Simulation summary

[HSE06+D3] CdTe (#55): bulk modulus in HSE06 = 28 GPa, shear modulus in HSE06 = 13 GPa, Young's modulus in HSE06 = 33 GPa, mean sound speed = 1.63 km/s, shear modulus of the softest plane and direction = 8.9 GPa [lab value: CdTe (F-43m): shear modulus 13.9 GPa (polycrystal); CdTe (cubic, F-43m): bulk modulus 42.4 GPa (298 K), Young's modulus 36.52 GPa]
[DFT-HSE06] Fr₂Te (#225): bulk modulus in HSE06 = 10 GPa, shear modulus in HSE06 = 4 GPa, Young's modulus in HSE06 = 10 GPa
[DFT-HSE06] thortveitite (Sc₂Si₂O₇): bulk modulus in HSE06 = 174 GPa, shear modulus in HSE06 = 80 GPa, Young's modulus in HSE06 = 207 GPa [lab value: Young's modulus 229 GPa (beta (type C), ceramic, 300 K, nanoindentation)]
[DFT-HSE06] TiWFe₄Al₂ (#141): bulk modulus in HSE06 = 245 GPa, shear modulus in HSE06 = 184 GPa, Young's modulus in HSE06 = 441 GPa